First-principles data

| Formula | Space group | Case | lab value | Method | Result |
|---|---|---|---|---|---|
| YScIn$_{2}$N$_{4}$ | #166 | - | - | PET-OMAD-S (machine-learned potential) | minimum optical phonon frequency ω$_{min}$ at the Γ point (imaginary modes negative) 89.72 cm^-1; average linear CTE at room temperature 9.349 ppm/°C; linear thermal expansion coefficient perpendicular to the c axis at room temperature 9.454 ppm/°C; linear thermal expansion coefficient parallel to the c axis at room temperature 9.140 ppm/°C; Grüneisen parameter at room temperature 1.811; heat capacity C$_{p}$ at room temperature 167.28 J/(mol K) |
| Na5AgTe3 | I-4m2 | element: Ag | - | PBEsol, harmonic | PBEsol first phonon gap edge ratio (upper/lower, 1 if gapless) 1.09; E$_{ZPE}$ from PBEsol phonons 21.3 meV atom⁻¹; phonon entropy at 298 K calculated with the PBEsol functional 391.5 J/(mol K); PBEsol harmonic phonon heat capacity C$_{V}$ at 298 K 217.8 J/(mol K); average Ag vibrational frequency (PBEsol) 49 cm^-1; Ag RMS thermal displacement per Cartesian direction at 298 K from PBEsol 0.189 Å |
| AlB2-type vanadium diboride (VB2) | - | - | linear thermal expansion coefficient 7.6 10⁻⁶/K, linear thermal expansion coefficient 4.7 10⁻⁶/K (in the basal plane, 300 K, high-temperature X-ray powder diffraction), linear thermal expansion coefficient 7.5 10⁻⁶/K (293 to 1273 K), heat capacity 48.6 J/(mol K) (hexagonal) | PBEsol | minimum optical phonon frequency ω$_{min}$ at the Γ point (imaginary modes negative) 486.7 cm^-1; average linear CTE at room temperature 5.379 ppm/°C; linear thermal expansion coefficient perpendicular to the c axis at room temperature 3.429 ppm/°C; linear thermal expansion coefficient parallel to the c axis at room temperature 9.278 ppm/°C; Grüneisen parameter at room temperature 1.466; heat capacity C$_{p}$ at room temperature 45.57 J/(mol K) |
| Cs$_{2}$CaThO$_{4}$ | #58 | element: Th | - | PBEsol, harmonic | PBEsol first phonon gap edge ratio (upper/lower, 1 if gapless) 1; E$_{ZPE}$ from PBEsol phonons 39.2 meV atom⁻¹; phonon entropy at 298 K calculated with the PBEsol functional 249.6 J/(mol K); PBEsol harmonic phonon heat capacity C$_{V}$ at 298 K 179.2 J/(mol K); average Th vibrational frequency (PBEsol) 125 cm^-1; Th RMS thermal displacement per Cartesian direction at 298 K from PBEsol 0.072 Å |
| zircon-type yttrium arsenate (YAsO4) | #141 | - | heat capacity 120.75 J/(mol K) (single crystal, 298.15 K) | PET-OMAD-S (machine-learned potential) | minimum optical phonon frequency ω$_{min}$ at the Γ point (imaginary modes negative) 92.86 cm^-1; average linear CTE at room temperature 3.896 ppm/°C; Grüneisen parameter at room temperature 0.646; heat capacity C$_{p}$ at room temperature 112.08 J/(mol K); entropy S at T = 298.15 K 115.80 J/(mol K) |
| Pt2Cu3 | P-3m1 | - | - | PBEsol | minimum optical phonon frequency ω$_{min}$ at the Γ point (imaginary modes negative) 95.69 cm^-1; average linear CTE at room temperature 8.213 ppm/°C; Grüneisen parameter at room temperature 1.523; heat capacity C$_{p}$ at room temperature 122.55 J/(mol K); entropy S at T = 298.15 K 196.15 J/(mol K) |
| tetragonal Zr$_{2}$Cu | - | - | - | PBEsol, harmonic, at constant volume | PBEsol harmonic phonon heat capacity C$_{V}$ at 298 K 72.0 J/(mol K) |
| BaLi | #221 | - | - | PBEsol | average linear CTE at room temperature 20.82 ppm/°C; Grüneisen parameter at room temperature 0.648; heat capacity C$_{p}$ at room temperature 50.32 J/(mol K); entropy S at T = 298.15 K 92.76 J/(mol K) |